1. MgCd2Hg2Te5 (magnesium cadmium mercury telluride) in #160: optB88-vdW calculated smallest direct gap 0.198 eV
2. MgZnC2N4 in #166: GW (G0W0@r²SCAN) calculated smallest direct gap 5.197 eV
3. In2Ga3As5 (indium gallium arsenide) in #44, +3% (001) biaxial strain: GW (G0W0@HSE06) calculated smallest direct gap 0.600 eV; vs measured: Ga0.6In0.4As (alloy, F-43m): band gap = 0.9 eV (polycrystal, direct, n-type, extrapolated to 0 K, optical absorption)
4. Sn3Sc6Te11Se in #8: HSEsol calculated smallest direct gap 1.116 eV
5. Ge5SSe3Te in #160, +1% (0001) biaxial strain: HSEsol calculated smallest direct gap 0.639 eV
6. Al3Sc2In2N7 (aluminum scandium indium nitride) in #139, +1.5% (001) biaxial strain: B1WC calculated smallest direct gap 1.887 eV
7. C3HClO3 in #14: HSE06+D3(BJ) calculated smallest direct gap 5.886 eV
8. BaAl2Si2O8 in #147: DFT-HSE06 calculated smallest direct gap 6.901 eV
9. epsilon-InSe in #187, uniaxial strain ∥ [0001]: -3%: HSE06+D3 calculated smallest direct gap 0.970 eV; vs measured: unstrained InSe (P-6m2): band gap = 1.31 eV (4 K, near-band-edge photoluminescence peak)
10. PbZn3S4 (lead zinc sulfide) in #215: r²SCAN+rVV10+SOC calculated smallest direct gap 1.864 eV
11. K2NiH4 in I4/mmm: DD-r²SCANH calculated smallest direct gap 4.832 eV
12. C2H6Cl5SeTa in #36, -1% (001) biaxial strain: HSE06+D3 calculated smallest direct gap 3.295 eV, hole mass (harmonic mean over directions) 4.888 m_e
13. YScIn2N4 (yttrium scandium indium nitride) in #119: vdW-DF3-opt1 calculated smallest direct gap 1.231 eV
14. InGa3P2Sb2 in #115: DFT (LDA) (remark: doubtful: the gap is so narrow that the bands may be crossed or inverted) calculated smallest direct gap 0.080 eV
15. ZrPtGe in F-43m, -4.5% biaxial strain in the (001) plane: DFT-PBEsol calculated smallest direct gap 1.595 eV
16. corundum-type Mg4Ta2O9, -1.5% (0001) biaxial strain: B3LYP calculated smallest direct gap 6.422 eV